Computed values

KNiAl2(PO4)3·2H2O in #15 was studied in r²SCAN+U, where its electron density of states mass equals 23 m_e, its effective density of conduction states at 300 K equals 2.9e+21 per cm³, its distance to the next conduction band of its spin equals 0.00 eV, its distance to the conduction bottom of the other spin equals 0.84 eV, its hole mass equals 10 m_e and its hole density of states mass equals 6.6 m_e.
MnPb4 in #69 (keeping the MnSn4 lattice) was studied in PBEsol, where its density of states within about 0.4 eV of the Fermi level equals 0.601 states/eV per atom and its largest spin moment on one atom equals 2.729 μB.
Within r2SCAN, Fe2PdAlC in #123 (remark: doubtful) is found to have an elastic constant C44 of 52.37 GPa, an orbital moment of the most magnetic element of 0.036 μB, a Poisson's ratio (Hill average) of 0.329, a longitudinal speed of sound in a polycrystal of 6.023 km/s, a transverse speed of sound in a polycrystal of 3.038 km/s and an elastic Debye temperature of 442.9 K.
Within r²SCAN with HSE06 band edges, Pt vacancy in Ba4PtTi2O10 in Cmce (remark: further charges may be stable) is found to have an emission width at 300 K (electron capture at charge -3) of 0.59 eV.
Ca2Ag4In5 in Immm was studied in r2SCAN, where its permittivity at 633 nm (ε1) equals -8.2 and its permittivity at 633 nm (ε2) equals 20.
the trigonal Si3N4(10-10)/Ba3P14(010) heterointerface, lattice match 3 was studied in r²SCAN+rVV10 with HSE06 band edges, where its valence offset (film less substrate) equals -1.99 eV and its conduction offset (film less substrate) equals 1.72 eV.
CsCl-type NdZn was studied in r2SCAN, where its elastic constant (C11) equals 82.7 GPa, its elastic constant (C12) equals 43.6 GPa and its elastic constant (C44) equals 38.6 GPa.
Mg2HfSe4 in Cmmm was studied in r²SCAN+rVV10, where its bulk modulus equals 51 GPa.
Ba3SrSb2O9 in #2 was studied in r2SCAN, where its volume equals 16 Å³/atom. Experimentally, it has a volume of 16.27 Å³/atom (298 K, diffraction).
SrCaNF in #160 was studied in r2SCAN, where its electron Frohlich coupling equals 1.88, its electron polaron binding equals 95 meV, its electron polaron mass equals 0.57 m_e, its hole Frohlich coupling equals 8.20 and its mean longitudinal polar phonon equals 49 meV.
Ce3Pt3Bi4 in I-43d was studied in r²SCAN+rVV10, where its log moment slope with log volume equals 2.28 and its hydrostatic bulk modulus equals 78.5 GPa. Experiment gives it a bulk modulus of 95 GPa (approximate, low-temperature limit (T to 0 K), neutron diffraction under pressure).
Ag2GeSSe2 in #44 was studied in PET-MAD-S 1.6 (machine-learned potential), where its lowest optical phonon at the zone centre (negative if imaginary) equals 28.90 cm⁻¹.